We ran DFT-r2SCAN on NH4LiBeF4 in Pna21 and found that its maximum thickness-shear electromechanical coupling coefficient k² is 8.8 %, its maximum e31,f is 0.36 C m⁻² and its energy harvesting figure of merit in the optimum orientation is 2.5 GPa.

When C13H14O7 in C2/c is calculated with r2SCAN+rVV10, the occupation n_2p per C atom is 2.7, the VBM-referenced center of mass of the occupied C 2p partial DOS is -5.00 eV, the occupation n_1s per H atom is 0.5, the VBM-referenced center of mass of the occupied H 1s partial DOS is -6.83 eV, the occupation n_2p per O atom is 4.8 and the VBM-referenced center of mass of the occupied O 2p partial DOS is -4.84 eV.

When orthorhombic Fe2LaAsN in Cmcm, orthorhombic is calculated with DFT-r2SCAN, the net magnetic moment μ is 0.0 μB per atom.

We ran DFT-r2SCAN on rhombohedral ScBiF6 in R-3, rhombohedral and found that its occupation n_6s per Bi atom is 1.9, its VBM-referenced center of mass of the occupied Bi 6s partial DOS is -6.75 eV, its occupation n_6p per Bi atom is 0.9, its VBM-referenced center of mass of the occupied Bi 6p partial DOS is -4.07 eV, its occupation n_3d per Sc atom is 1.0 and its VBM-referenced center of mass of the occupied Sc 3d partial DOS is -3.19 eV.

We ran r2SCAN+SOC on electrons in Ag3AsS3 in R3c and found that its Seebeck coefficient at room temperature and a carrier concentration of 1e+18 cm⁻³ is -524 μV/K, its Seebeck coefficient at room temperature and a carrier concentration of 1e+19 cm⁻³ is -329 μV/K, its Seebeck coefficient at room temperature and a carrier concentration of 1e+20 cm⁻³ is -161 μV/K and its Seebeck coefficient at room temperature and a carrier concentration of 1e+21 cm⁻³ is -57 μV/K.

We ran G0W0 with spin-orbit coupling on tetragonal GaIn2LiSb2Te2 in P-4m2, tetragonal and found that its calculated electronic band gap is 0.9 eV.

We ran DFT-r2SCAN on tetragonal Cu3IrY2Ge4 in P-4m2, tetragonal and found that its density of states at the Fermi level is 0.35 per eV per atom.

When rhombohedral Ir2La4Se in R-3m, rhombohedral is calculated with r2SCAN+rVV10, the ⟨V_Bader⟩(La) is 27.2 Å^3, the ⟨V_Bader⟩(Ir) is 33.5 Å^3 and the ⟨V_Bader⟩(Se) is 34.0 Å^3.

When monoclinic Pa2N3H in C2/m, monoclinic is calculated with r2SCAN shifted to the HSE06 gap, the calculated offset of the absorption onset above the band gap is 0.34 eV, the direct-transition absorption onset at α = 10 × 10⁴ cm⁻¹ is 3.01 eV, the absorption coefficient at 589 nm from direct transitions is 0.00 per μm and the photovoltaic efficiency limit of a 0.5 μm film from direct optical transitions is 6.9 %.

When the (110) surface of ZrTiCoPd in P4mm (8.3 Å film) is calculated with DFT (LDA) (remark: doubtful: it includes the strain energy of another functional's geometry), the specific surface energy is 2.1 J/m2.

When trigonal PbCa2Cl6 in P-31m, trigonal (-0.75% biaxial strain in the (0001) plane) is calculated with LAK, the calculated electronic band gap is 4.6 eV.

We ran DFT-r2SCAN on brownmillerite In2Sr2O5 in Ima2, orthorhombic and found that its elastic shear modulus is 46 GPa and its modulus of elasticity in tension is 121 GPa.

We ran DFT-r2SCAN on tetragonal RhRu3Sc4 in I4/mmm, tetragonal and found that its bare intraband plasma frequency ħω_p is 6.61 eV, its minimum unscreened plasma energy over polarizations is 6.35 eV, its lowest-energy plasmon is 11.07 eV, its solar absorptance αs (opaque) is 41 %, its daylight transmittance of a 10 nm film is 36 % and its hyperbolic window width is 0.00 eV.

We ran r2SCAN with HSE06 band edges on a germanium-for-phosphorus substitution (Ge_{P}) in orthorhombic Zn7P10 in Fdd2, orthorhombic (site 16b at 0.05 0.37 0.6) and found that its PL band width W(300 K) for electron capture by the 0 state is 0.25 eV.

When orthorhombic Pd4Sc3Ge2Si2 in Immm, orthorhombic is calculated with DFT-r2SCAN, the interband ε2 averaged over 800–2500 nm is 19.

When monoclinic AuMgNaTe2 in P2/c, monoclinic is calculated with r2SCAN+rVV10, the energy separation between the two highest valence bands is 0.69 eV.

We ran r2SCAN+rVV10 on a (001) slab of orthorhombic BiCu in Pmma, orthorhombic (Bi-terminated, with Bi and Cu beneath) and found that its cleavage energy per unit area is 29.9 meV/Å² and its half the trace of the surface stress tensor (tensile positive) is 0.1 N/m.

When hexagonal BeZrSi in P6_3/mmc, hexagonal is calculated with r2SCAN+SOC (remark: The undoped crystal's own electrons and holes change the coefficient by 10 μV/K or more up to 10²¹ per cm³ at 300 K, up to 10²¹ at 600 K and up to 10²¹ at 900 K, and the second set's often at heavier doping and lower temperature too. Those values, of which some even have their sign reversed, hang on the overlap, and on giving electrons and holes the same relaxation time. HSE06 gives these bands no gap), the undoped electrical conductivity over relaxation time along the a axis at room temperature is 110 ×10¹⁸ per Ω m s, the undoped electrical conductivity over relaxation time along the a axis at 600 K is 130 ×10¹⁸ per Ω m s, the undoped electrical conductivity over relaxation time along the a axis at 900 K is 150 ×10¹⁸ per Ω m s, the σc/τ (undoped, 300 K) is 130 ×10¹⁸ per Ω m s, the σc/τ (undoped, 600 K) is 140 ×10¹⁸ per Ω m s and the σc/τ (undoped, 900 K) is 160 ×10¹⁸ per Ω m s.

We ran HSE06+SOC on valence-band holes in trigonal VNbBaO6 in P3, trigonal and found that its Seebeck coefficient at 900 K and a carrier concentration of 1e+18 cm⁻³ is 838 μV/K, its Seebeck coefficient at 900 K and a carrier concentration of 1e+19 cm⁻³ is 640 μV/K, its Seebeck coefficient at 900 K and a carrier concentration of 1e+20 cm⁻³ is 442 μV/K and its Seebeck coefficient at 900 K and a carrier concentration of 1e+21 cm⁻³ is 251 μV/K.

We ran r2SCAN+DMFT at 600 K with a fixed double counting on monoclinic Co7Ge3 in C2/m, monoclinic and found that its spectral weight on magnetic ions normalised to the total at the poorer edge of the DMFT energy gap, assigned 0 if there is no gap or a broad band sets it is 0.00 %.

We ran a hydrogen-like model (on r2SCAN's band mass) on the aluminum interstitial (Al_{i}) in orthorhombic ordered Hg0.75Cd0.25Se in Pmn2_1, orthorhombic (remark: a hydrogen-like estimate) and found that its donor level below the CBM is 0.00 eV.

When tetragonal Pd5HfP in P4/mmm, tetragonal is calculated with DFT-r2SCAN, the shortest Pd–P bond length is 2.45 Å and the shortest Hf–Pd bond length is 2.81 Å.

We ran DFT-r2SCAN on orthorhombic CrVGe in Pnma, orthorhombic and found that its density of states at the Fermi level is 0.38 per eV per atom.

We ran DFT-r2SCAN on Zr51Si15B20P14 glass (remark: a learned potential made the glass) and found that its density is 5.56 g/cm³.

When rhombohedral ordered Cd0.2Zn0.8S0.4Te0.6 in R3m, rhombohedral (+1.6% biaxial strain in the (10-10) plane) is calculated with r2SCAN+SOC, the calculated electronic band gap is 0.5 eV.

We ran DFT-r2SCAN on B3 BeS and found that its lattice thermal conductivity along the most conductive direction at room temperature (BTE, r2SCAN) is 150.09 W/(m·K) and its relative increase in r²SCAN κ_lat at room temperature on removing phonon-isotope scattering is 8.4 %.

We ran DFT-r2SCAN on tetragonal AgRh2Y2 in P4/mbm, tetragonal and found that its real part of the dielectric function at 633 nm is 0.08 and its dielectric loss factor ε″ at 633 nm wavelength is 26.

When rock-salt DyP is calculated with r2SCAN+rVV10, the density is 7.14 g/cm³, the formation energy with respect to competing phases is -273 meV per atom and the Fermi-level density of states is 0.08 per eV per atom. Experimentally, it has a density of 7.107 g/cm³ (X-ray).

We ran DFT-r2SCAN on monoclinic Yb2Na2B2TeO10 in P2_1/c, monoclinic and found that its zz component of the Na electric-field-gradient tensor in its principal axis system is -1.02 ×10²¹ V/m², its electric field gradient asymmetry η at the sodium nucleus is 0.30, its absolute value of the nuclear quadrupole coupling constant of sodium is 2.57 MHz, its highest Na NQR frequency is 1.31 MHz, its zz component of the B electric-field-gradient tensor in its principal axis system is 2.68 ×10²¹ V/m² and its electric field gradient asymmetry η at the boron nucleus is 0.41.

When rhombohedral NbTa6 in R-3, rhombohedral is calculated with DFT-r2SCAN, the real part of the dielectric function at 633 nm is -4.1 and the dielectric loss factor ε″ at 633 nm wavelength is 7.1.

When tetragonal PdPbCl4 in I-4m2, tetragonal is calculated with r2SCAN+rVV10, the zz component of the Pb electric-field-gradient tensor in its principal axis system is -3.24 ×10²¹ V/m², the electric field gradient asymmetry η at the lead nucleus is 0.00, the zz component of the Cl electric-field-gradient tensor in its principal axis system is -15.6 ×10²¹ V/m², the electric field gradient asymmetry η at the chlorine nucleus is 1, the absolute value of the nuclear quadrupole coupling constant of chlorine is 30.8 MHz and the highest Cl NQR frequency is 17.7 MHz.

When orthorhombic TaYO4 in Cmc2_1, orthorhombic is calculated with SCAN+rVV10 (remark: doubtful: it includes the strain energy of another functional's geometry), the ΔEf is -3.6 eV atom⁻¹. In the lab, TaYO4 (M' monoclinic, P2/c) shows a formation enthalpy of -2067 kJ/mol (powder, 298 K, oxide melt solution calorimetry with literature oxide enthalpies).